## PdCu3 contact on InAs(001)
DFT (r2SCAN) results
interfacial energy: 0.67 J/m2

## In2GeTe4 (space group I-42m), hole transport
HSE06+SOC results
thermoelectric power at room temperature and a carrier density of 1e+18 cm⁻³: 546 μV/K
thermoelectric power at room temperature and a carrier density of 1e+19 cm⁻³: 359 μV/K
thermoelectric power at room temperature and a carrier density of 1e+20 cm⁻³: 169 μV/K
thermoelectric power at room temperature and a carrier density of 1e+21 cm⁻³: 36 μV/K

## Rb2Ag2VTe4 (space group C222)
r2SCAN+rVV10 results
V spin moment magnitude (with SOC): 1.42 μB
spin contribution to the total magnetic moment with SOC: 1.02 μB per formula unit

## Ag9Ge2O8(NO3) (space group P1)
hybrid DFT (HSE06) results
calculated energy band gap: 1.26 eV

## K2CdHfSe4 (space group P2/m)
r2SCAN+rVV10 results
E_hull: 17 meV per atom
E_coh per atom: 3.93 eV per atom
ρ: 5.36 g/cm3
E_form (SOC): -1.339 eV per atom

## Hf4ZrRh (space group P4/mmm)
r2SCAN-L results
density of electronic states g(E) within roughly 0.2 eV on either side of the Fermi level: 1.007 states/eV per atom

## Ba2CaIr (space group Immm)
r2SCAN+rVV10 results
Ba-site V_zz: -2.49 ×10²¹ V/m²
magnitude of the Ba quadrupole coupling constant: 14.2 MHz
max. NQR freq. (Ba): 7.12 MHz
Ca-site V_zz: -5.07 ×10²¹ V/m²
asymmetry parameter of the electric field gradient at Ca: 0.04

## K2PbZn2Se4 (space group C2/m)
r2SCAN+rVV10 results
K-site V_zz: -0.25 ×10²¹ V/m²
asymmetry parameter of the electric field gradient at K: 0.24
magnitude of the K quadrupole coupling constant: 0.364 MHz
max. NQR freq. (K): 0.184 MHz
Pb-site V_zz: 28.4 ×10²¹ V/m²
asymmetry parameter of the electric field gradient at Pb: 0.03

## Y(TeO3)Cl (space group Pnma)
DFT (r2SCAN) results
occupation n_4d per Y atom: 1.2
yttrium 4d band centre (filled states only, valence band top at zero): -2.45 eV
occupation n_5s per Te atom: 1.3
tellurium 5s band centre (filled states only, valence band top at zero): -7.51 eV
occupation n_5p per Te atom: 1.9
tellurium 5p band centre (filled states only, valence band top at zero): -3.67 eV

## Sr2MnPaO6 (space group I4/mmm)
hybrid DFT (HSE06) results
calculated energy band gap: 2.93 eV

## Pnma BaCu2Se2(101) on P63mc CdSe(10-10)
r2SCAN+rVV10 results
work per unit area to separate the interface into two free surfaces: 0.895 J/m2
closest atomic contact across the interface: 2.47 Å
interface dipole barrier: -0.0856 eV

## CoNiB2 (space group Amm2)
DFT (r2SCAN) results
lowest q = 0 optical phonon frequency ν_opt (minus sign if imaginary): 238.7 1/cm

## calcium acetylide (space group R-3m)
DFT (r2SCAN) results
bulk modulus B: 73 GPa
measured: CaC2 (CaC2-I, tetragonal, I4/mmm): bulk modulus = 62 GPa (powder, in situ high-pressure XRD)

## SrCa4CdSe6 (space group C2/m), -3.6% biaxial strain in the (010) plane, other dimensions held
DFT-PBEsol results
lowest q = 0 optical phonon frequency ν_opt (minus sign if imaginary): 60.51 1/cm
direction-averaged optical dielectric constant: 6.533
static refractive index n(0) averaged over directions: 2.556

## Zr4GeSb7 (space group Pm)
DFT (r2SCAN) results
bulk modulus B: 93 GPa

## In2S2Te (space group R3m), -0.75% uniaxial strain along [0001]
r2SCAN+D3(BJ) results
avg. transverse strain ε_T: 0.127 %